Computed values

Formula & Space group & System & measured & Theory & Volume V calculated within the local density approximation (LDA) [Å³/atom] & E_f (LDA) [eV/atom] \\
\hline
B2 AgLi & - & compare: structure & volume 15.90 Å³/atom (diffraction) & LDA & 14.14 & -0.218 \\
tetragonal Bi2Pd & - & compare: structure & volume 24.46 Å³/atom (diffraction) & LDA & 23.50 & -0.222 \\
MgGa3Ge & P4/nmm & compare: mixture & - & LDA & 18.11 & -0.014 \\
rock-salt tantalum(III) nitride & - & compare: structure & TaN (P6/mmm): volume 11.31 Å³/atom (diffraction); TaN (phase not stated): formation enthalpy -252 kJ/mol (298 K) & LDA & 10.28 & -1.260 \\